Calculated properties

Task: estimate the EAM (force field) result for Fe7Ni (C2/m).
Answer: incompressibility 189 GPa

Q: What does DFT (PBE) give for Ce2OsIr3Si4 (P-4m2)?
A: The incompressibility is 162 GPa.

Task: estimate the Stillinger-Weber (force field) result for Hg4SeTe3 (Pmm2).
Answer: incompressibility 44 GPa

Q: What does MACE-MPA-0 (machine-learned potential) give for Nb6InSn (Pm-3)?
A: The incompressibility is 122 GPa.

Q: What does DFT (PBEsol) give for C4NbTaTi2 (P4/mmm)?
A: The incompressibility is 302 GPa.

Task: estimate the DFT (PBEsol) result for defect chalcopyrite cadmium aluminum selenide.
Answer: incompressibility 37 GPa
In the lab, it shows a bulk modulus of 52.1 GPa (at room temperature, by high-pressure x-ray diffraction).

Task: estimate the r2SCAN meta-GGA result for HfNF (P21/c).
Answer: incompressibility 156 GPa

Task: estimate the r2SCAN+rVV10 result for BiCsGe (P63mc).
Answer: incompressibility 26 GPa

Task: estimate the DFT (PBEsol) result for Cd3MgTe4 (Cm).
Answer: incompressibility 40 GPa

Q: What does r2SCAN meta-GGA give for B2Mo3 (Cmmm)?
A: The incompressibility is 311 GPa.

Q: What does GFN1-xTB (tight binding) give for AlAs2Ga (P4/mmm)?
A: The incompressibility is 79 GPa.

Task: estimate the DFT (PBEsol) result for L12 PbPt3 (Pm-3m).
Answer: incompressibility 208 GPa

Task: estimate the r2SCAN meta-GGA result for COSc2 (R-3m).
Answer: incompressibility 174 GPa

Task: estimate the DFT (PBEsol) result for La2PTe (P4/mmm).
Answer: incompressibility 71 GPa

Task: estimate the DFT (PBEsol) result for fluorite cadmium difluoride.
Answer: incompressibility 110 GPa
As measured, it has a bulk modulus of 105.4 GPa (fluorite, 295 K, adiabatic, ultrasonic pulse).

Q: What does DFT (PBEsol) give for VZr2N3 (P-3m1) (remark: doubtful)?
A: The incompressibility is 281 GPa.